DFT results

We ran DFT (LDA) on Sr3Zr2SnO9 (P4/mmm, no. 123) (pressure: 3 GPa) and found that its V/N is 13.3 Å³ per atom. We ran PET-MAD-S 1.6 (machine-learned potential) on Zr2RuN (P63/mmc) and found that its V/N is 15.2 Å³ per atom. We ran DFT-r2SCAN on AcCo2Ge2 (I4/mmm, no. 139) and found that its V/N is 18.6 Å³ per atom. We ran PET-OMAD-S (machine-learned potential) on loellingite iron diarsenide (pressure: 20 GPa) and found that its V/N is 13.3 Å³ per atom. When FeAs2 (Pnnm) at ambient pressure is measured, the volume is 15.19 Å³/atom (diffraction). When gadolinium disulfide (P21/c, no. 14) is calculated with DFT-r2SCAN, the density ρ is 5.91 g/cc, the formation energy with respect to competing phases is 5 meV per atom and the cohesive energy E_c is 5.29 eV/atom. In experiments on GdS2 (phase not stated), the density is 5.9 g/cm³ (pycnometry). When Ti2O3F2·4H2O (C2/m) is calculated with r²SCAN+rVV10, the V/N is 9.2 Å³ per atom. When CsLiHf2S5 (C2/m, no. 12) is calculated with r²SCAN+rVV10, the magnetic moment per atom is 0.00 μ_B/atom. We ran HSEsol on RbBa2Br5 (P21/c, no. 14) and found that its calculated E_g is 5.54 eV. We ran r²SCAN+rVV10 on lithium metavanadate (R3c, no. 161) and found that its lowest optical phonon frequency is 188 cm-1 and its top of the phonon spectrum at Γ with the LO–TO correction applied is 933 cm-1. When AlSBr (P3m1, no. 156) is calculated with r²SCAN+rVV10, the density ρ is 3.11 g/cc, the formation energy with respect to competing phases is 31 meV per atom and the cohesive energy E_c is 4.00 eV/atom. We ran DFT-PBE on NiAs-type molybdenum mononitride and found that its DOS within ~0.2 eV of E_F is 0.483 states/eV per atom. When Sc5Sb3 (P63/mcm, no. 193) is calculated with DFT-PBEsol, the density ρ is 5.55 g/cc and the DOS(E_F) is 0.89 per eV per atom. We ran DFT-r2SCAN on Ca2MgGa2 (P4/mbm, no. 127) and found that its magnetic moment per atom is 0.00 μ_B/atom. We ran PBE0@PBE on GaAlS3 (Cc, no. 9) ((001) biaxial strain, ε = +0.75%) and found that its calculated minimum direct band gap is 4.076 eV. When Ba2PaP3 (C2/m, no. 12) is calculated with r²SCAN+rVV10, the E_form is -1.37 eV/atom. We ran DFT-PBE on ordered Ge0.5Si0.5O2 (Cmmm, no. 65) (sheared by +3% between the [010] and [100] axes) and found that its calculated E_g is 2.72 eV.